First-principles data

With DFT-r2SCAN, we obtain for Co2Ga3 (space group P-3m1) a hull distance of 33 meV atom⁻¹, an E_coh of 3.76 eV per atom, a Fermi-level density of states of 0.62 per eV per atom, a band-structure Sommerfeld coefficient γ_band of 7.35 mJ/(mol K²) and a ρ_calc of 8.06 g/cm^3.

Calculations on Y2ScZn3 (space group P-3m1) with DFT-r2SCAN yield a hull distance of 15 meV atom⁻¹, an E_coh of 3.16 eV per atom, a Fermi-level density of states of 0.82 per eV per atom, a band-structure Sommerfeld coefficient γ_band of 11.64 mJ/(mol K²) and a ρ_calc of 5.45 g/cm^3.

With PBEsol+DMFT, we obtain for the (100) surface of LaRhNiSi2 (space group I-4m2) (8.1 Å film) a γel of 8.395 mJ/(mol K²).

With PBEsol+DMFT, we obtain for CaNiZnAl2 (space group I4mm) a γel of 6.955 mJ/(mol K²).

Calculations on Ag6InBi (space group Pmm2) with DFT-r2SCAN yield a hull distance of 47 meV atom⁻¹, an E_coh of 2.72 eV per atom, a Fermi-level density of states of 0.27 per eV per atom, a band-structure Sommerfeld coefficient γ_band of 5.12 mJ/(mol K²), a ρ_calc of 10.35 g/cm^3 and an E_form (SOC) of 0.029 eV per atom.

With r2SCAN+rVV10, we obtain for CsSmCdTe3 (space group Cmcm) a constant-volume heat capacity at 50 K of 90.6 J/(mol K), a constant-volume heat capacity at 100 K of 129.0 J/(mol K), a constant-volume heat capacity at 200 K of 144.0 J/(mol K), a constant-volume heat capacity at 298 K of 147.0 J/(mol K), a constant-volume heat capacity at 600 K of 148.8 J/(mol K) and a constant-volume heat capacity at 1000 K of 149.4 J/(mol K).

With DFT-r2SCAN, we obtain for La2Mg4AgAu (space group Amm2) a hull distance of 1 meV atom⁻¹, an E_coh of 3.02 eV per atom, a Fermi-level density of states of 0.59 per eV per atom, a band-structure Sommerfeld coefficient γ_band of 11.20 mJ/(mol K²), a ρ_calc of 5.65 g/cm^3 and an E_form (SOC) of -0.403 eV per atom.

Calculations on Ni3In (space group Pm-3m) with PBEsol+DMFT yield a γel of 26.240 mJ/(mol K²). When Ni3In (P63/mmc) is measured, the Sommerfeld coefficient is 51.6 mJ/(mol K²) (with the phonons' share taken from Ni₃Sn, at a low temperature, from the heat capacity, on a sintered polycrystal).

Calculations on Sc2Pd3Al (space group P-3m1) with DFT-r2SCAN yield a hull distance of 14 meV atom⁻¹, an E_coh of 4.92 eV per atom, a Fermi-level density of states of 0.54 per eV per atom, a band-structure Sommerfeld coefficient γ_band of 7.68 mJ/(mol K²) and a ρ_calc of 7.27 g/cm^3.

Calculations on scandium orthoaluminate (ScAlO3) (space group R3c) with DFT-r2SCAN yield a mean linear thermal expansivity at 300 K of 5.231 10⁻⁶/K, a Grüneisen constant γ at 300 K of 0.986, a Cp(300 K) of 87.60 J/(mol K) and an entropy (298.15 K) of 66.25 J/(mol K). Measurements on ScAlO3 (Pnma) find a linear thermal expansion coefficient of 9 10⁻⁶/K (283 to 1373 K, high-temperature X-ray powder diffraction).

Calculations on half-Heusler VRuSb with DFT-r2SCAN yield a constant-volume heat capacity at 50 K of 15.6 J/(mol K), a constant-volume heat capacity at 100 K of 41.4 J/(mol K), a constant-volume heat capacity at 200 K of 63.3 J/(mol K), a constant-volume heat capacity at 298 K of 69.3 J/(mol K), a constant-volume heat capacity at 600 K of 73.5 J/(mol K) and a constant-volume heat capacity at 1000 K of 74.4 J/(mol K).

Calculations on Ni6Ge2P (space group P-62m) with DFT-r2SCAN yield a hull distance of 0.0 meV atom⁻¹, an E_coh of 4.72 eV per atom, a Fermi-level density of states of 0.21 per eV per atom, a band-structure Sommerfeld coefficient γ_band of 4.59 mJ/(mol K²) and a ρ_calc of 8.50 g/cm^3.